RhVO4 (P2/c, monoclinic), non-spin-polarized | r²SCAN+U | volume 10 Å³ per atom
Ge2N2O (Cmc2_1, orthorhombic), +2% [010] uniaxial strain | GGA-PBEsol | volume 14 Å³ per atom [experiment: unstrained Ge2N2O (Cmc21): volume 13.68 Å³/atom (diffraction)]